Calculated properties

When a tin sesquisulfide(100) slab in #11 (top layer S, then SnS, from the bulk band edges) is calculated with hybrid DFT (HSE06), the surface ionization potential is 5.50 eV. Measurements on Sn2S3 (Pnma) find a surface ionisation energy of 4.66 eV (single crystal, 300 K, XPS).
We ran r2SCAN+rVV10 on YInSe$_3$ in #160 and found that its modulus of rigidity is 19 GPa and its elastic modulus is 47 GPa.
We ran r2SCAN+rVV10 on CaCd$_2$Sb$_2$ in #164 (at 300 K) and found that its lattice component of thermal conductivity (κ$_l$) is 2.2 W/m-K, its k$_L$ (no isotope scattering) is 2.2 W/m-K, its lattice thermal conductivity at a grain size of 100 nm is 1.5 W/m-K, its phonon thermal diffusivity D$_{ph}$ is 1.5 mm²/s, its isochoric heat capacity Cv is 1.42 MJ/(m³ K) and its C$_v$-weighted anharmonic phonon linewidth as % of frequency is 3.6. When CaCd2Sb2 (P-3m1) is measured, the thermal conductivity is 1.06 W/(m K) (295 K, less the electrons' part, measured total less a negligible Wiedemann-Franz part).
When strontium indium sulfide in #70 is calculated with DFT (r2SCAN), the heat of formation is -1.29 eV atom⁻¹.